DFT results

## As3 Ga5 Te3 in Cm, #8
hybrid DFT (HSE06) results
calculated direct band gap: 0.85 eV
calculated E_gap with SO coupling: 0.71 eV
mass per unit volume: 5.44 g/cc
ΔE vs. competing phases: 27 meV per atom

## Sc6WN8 in Fm-3m
r2SCANh results
calculated direct band gap: 1.33 eV
mass per unit volume: 5.31 g/cc
ΔE vs. competing phases: 42 meV per atom

## Ac2NiSnO6 in P21/c
hybrid DFT (HSE06) results
calculated direct band gap: 4.34 eV
calculated E_gap with SO coupling: 4.34 eV

## F6 Pd1 V1 in P-1, #2
hybrid DFT (HSE06) results
calculated direct band gap: 3.26 eV

## K4BaPu3O12 in Im-3m
hybrid DFT (HSE06) results
calculated direct band gap: 2.21 eV

## Na1 P2 S6 Sm1 in P21/c, #14
hybrid DFT (HSE06) results
remark: 4f levels left out
calculated direct band gap: 3.88 eV

## As2 Ba1 Mg2 O8 in R-3, #148
hybrid DFT (HSE06) results
calculated direct band gap: 5.76 eV

## C2H14Mn2N2O10P2 in P1, #1
hybrid DFT (HSE06) results
calculated direct band gap: 5.21 eV

## Ir1 Na2 O6 Y1 in P21/c, #14
hybrid DFT (HSE06) results
calculated direct band gap: 0.90 eV

## Tl2CdSnSe4 in I-42m
vdW-DF-cx results
calculated direct band gap: 0.48 eV
lab value: band gap = 1.39 eV (optical)

## Cl6 Fr2 Gd1 Na1 in Fm-3m, #225
hybrid DFT (HSE06) results
calculated direct band gap: 6.33 eV
calculated E_gap with SO coupling: 6.16 eV

## C17H13ClFNO3 in P-1, #2
r2SCAN+rVV10 results
calculated direct band gap: 2.02 eV

## Ba2 O5 Sc2 in Ima2, #46
DFT (r2SCAN) results
calculated direct band gap: 3.22 eV

## Ge1 O6 Rh1 Ru1 in P42nm, #102
hybrid DFT (HSE06) results
calculated direct band gap: 1.13 eV

## Y2O2Se (yttrium oxyselenide) in P63/mmc, #194
hybrid DFT (HSE06) results
calculated direct band gap: 3.22 eV
calculated E_gap with SO coupling: 2.96 eV

## Ba5 Hf2 O15 W2 in P-3m1, #164
hybrid DFT (HSE06) results
calculated direct band gap: 4.64 eV